crystal & symmetry & case & theory & remark & result & observed \\
\hline
Ti$_2$PtIn & P4/mmm & - & DFT (r2SCAN) & - & colour CIELAB (L*) 75; colour CIELAB (a*) 1; colour CIELAB (b*) 2; colour CIELAB (C*) 2 & - \\
amorphous Al$_{0.57}$Hf$_{0.43}$O$_{0.69}$N$_{0.69}$ & - & - & r2SCAN with HSE06's shift & a learned potential made the glass & computed Tauc gap 3.753 eV; refractive index at 633 nm 2.185 & - \\
SrCrSeO$_6$ & C2 & - & r2SCAN and HSE06 & - & highest polar longitudinal frequency 769 cm-1 & - \\
Ta8B11 & Imm2 & - & DFT (r2SCAN) & - & elastic constant (C44) 214 GPa; elastic constant (C55) 268 GPa; elastic constant (C66) 270 GPa & - \\
Y$_2$Ni$_4$Ga$_3$Sn & P$\bar{4}$m2 & - & DFT (r2SCAN) & - & resistivity times mean free path along worst axis 20.2 ×10⁻¹⁶ Ω m²; spin polarisation of current 13 % & - \\
ordered In$_{0.2}$Ga$_{0.2}$Al$_{0.6}$P & Imm2 & biaxially strained by -1% in the (001) plane & DFT (r2SCAN) & - & lattice constant a 3.888 Å; lattice constant b 3.888 Å; lattice constant c 28.08 Å; density 3.289 g/cm³; mean distance to the nearest neighbour 2.382 Å; shortest distance from P to its first shell of neighbours 2.361 Å & - \\
LaCu2SnN & Cmcm & - & DFT (r2SCAN) & - & field gradient Vzz (La) 22.4 ×10²¹ V/m²; field gradient's asymmetry (La) 0.40; quadrupole coupling size (La) 111 MHz; highest NQR line (La) 23.5 MHz; field gradient Vzz (Cu) -5.64 ×10²¹ V/m²; field gradient's asymmetry (Cu) 0.81 & - \\
LaSc5Ir4 & P4/mmm & - & DFT (r2SCAN) & - & formation energy -0.9 eV/atom & - \\
Tl$_2$PbPaCl$_8$ & Pmmm & - & r2SCAN+rVV10 & - & volume 29 Å³/atom & - \\
Li$_2$Sr$_3$Zn$_2$P$_4$ & P$\bar{3}$m1 & - & DFT (r2SCAN) & - & mean Bader charge (Li) 0.84 e; mean Bader charge (Sr) 1.41 e; mean Bader charge (Zn) 0.63 e; mean Bader charge (P) -1.80 e & - \\
RuIrCuSi & F-43m & - & DFT (r2SCAN) & - & plasma frequency 6.00 eV; rms Fermi velocity 3.88 ×10⁵ m/s; resistivity times mean free path 6.40 ×10⁻¹⁶ Ω m² & - \\
Ti5MoCo4 & P4/mmm & +0.75% biaxial strain in the (110) plane & DFT-PBEsol & - & lowest optical phonon at the zone centre (negative if imaginary) 58.97 cm⁻¹ & - \\
Ca$_2$Pd$_5$SnGe$_2$ & P4/mbm & - & DFT (r2SCAN) & - & reflectance (450 nm) 45 %; reflectance (550 nm) 51 %; reflectance (633 nm) 61 %; reflectance (650 nm) 61 % & - \\
Ba2CuGa7 & P4mm & - & DFT (r2SCAN) & - & reflectance (450 nm) 57 %; reflectance (550 nm) 58 %; reflectance (633 nm) 59 %; reflectance (650 nm) 59 % & - \\
BaNbS$_3$ & Pm$\bar{3}$m & (110) facet & DFT (r2SCAN) & - & surface energy 0.7 J/m2 & - \\
PbB$_4$O$_7$ & Pmn2$_1$ & V$_{B}$ defect, Wyckoff 4b, (x, y, z) = (0.25, 0.82, 0.97) & hybrid DFT (HSE06) & further charges may be stable & transition level above valence band (+3/+1) 0.19 eV; transition level below conduction band (+3/+1) 5.44 eV; transition level above valence band (+1/-1) 0.95 eV; transition level below conduction band (+1/-1) 4.67 eV; transition level above valence band (-1/-3) 1.71 eV; transition level below conduction band (-1/-3) 3.92 eV & - \\
Ir$_{11}$Pt$_2$CdSn$_{12}$Bi$_2$ & P$\bar{3}$m1 & - & DFT (r2SCAN) & - & density 12.96 g/cm³; energy above competing phases 40 meV/atom; cohesive energy 5.05 eV/atom; states at Fermi level 0.42 per eV per atom & - \\
NiRhIr & C2/m & - & DFT (r2SCAN) & - & formation energy 0.0 eV/atom & - \\
Fe$_3$Pd & P4/mmm & - & DFT (r2SCAN) & - & volume 13 Å³/atom & Fe3Pd (Pm-3m): volume 13.91 Å³/atom (diffraction) \\
HfMoS$_2$Te$_2$ & P3m1 & - & rVV10 & - & lowest optical phonon at the zone centre (negative if imaginary) 20.11 cm⁻¹ & - \\
RbLiGeF$_6$ & P312 & - & PET-MAD-S 1.6 (machine-learned potential) & - & lowest optical phonon at the zone centre (negative if imaginary) 67.64 cm⁻¹ & - \\
BaCu$_2$S$_2$ & I4$_1$/amd & - & DFT (r2SCAN) & - & mean Bader basin volume (Ba) 27.0 Å³; mean Bader basin volume (Cu) 20.2 Å³; mean Bader basin volume (S) 28.8 Å³ & - \\
CaTi4S8 & R-3m & - & hybrid DFT (HSE06) & - & computed band gap 0.0 eV & - \\
orthorhombic LaTaO$_4$ & - & - & DFT (r2SCAN) & has imaginary modes & most imaginary phonon frequency -23 cm-1; highest phonon frequency 901 cm-1; highest longitudinal phonon frequency at gamma 851 cm-1 & - \\
Sr4NiRuO8 & Cmmm, no. 65 & 99Ru nuclear gamma resonance (NGR) spectrum & DFT (r2SCAN) & - & isomer shift against Ru metal (Ru) 0.05 mm/s; quadrupole coupling (Ru) 0.05 mm/s; field gradient Vzz (Ru) 0.66 ×10²¹ V/m²; field gradient's asymmetry (Ru) 0.14 & - \\
InAl$_2$P$_3$ & Imm2 & in the InAl$_2$As$_3$ lattice & DFT (r2SCAN) & - & elastic Debye temperature 428.5 K & - \\
Mg$_2$AlGe & P2$_1$/m & - & DFT (r2SCAN) & - & permittivity at 633 nm (ε1) 1.8; permittivity at 633 nm (ε2) 44 & - \\
ordered In$_{0.875}$Al$_{0.125}$As & F$\bar{4}$3m & V$_{Al}$ defect & r2SCAN+rVV10 with HSE06 band edges & further charges may be stable & transition level above valence band (+1/-3) 0.52 eV; transition level below conduction band (+1/-3) 0.18 eV & - \\
NdPaC$_2$ & I4$_1$/amd & - & hybrid DFT (HSE06) & - & density 9.43 g/cm³; energy above competing phases 62 meV/atom & - \\
Ba$_4$GeSI$_2$ & P2/m & - & r2SCAN+rVV10 & - & interband ε2 (3 eV) 4.1; interband ε2 (5 eV) 4.0 & - \\
BiSc$_6$Se$_5$ & C2/m & - & DFT (r2SCAN) & - & plasma energy in r2SCAN 3.42 eV; resistivity at 300 K of a square wire 8 nm wide in r2SCAN 86.9 μΩ cm; phonon-limited resistivity at 77 K by Ziman's formula 13.79 μΩ cm; Drude lifetime of the electrons at 300 K in r2SCAN 5.5 fs; rise of the phonon-limited resistivity with temperature at 300 K in r2SCAN 0.353 % per K; ratio of the highest to the lowest resistivity by direction in r2SCAN 1.54 & - \\
Cs$_2$NpO$_4$ & I4/mmm & - & r2SCAN+U & - & mean Bader basin volume (Cs) 34.2 Å³; mean Bader basin volume (Np) 14.0 Å³; mean Bader basin volume (O) 15.2 Å³ & - \\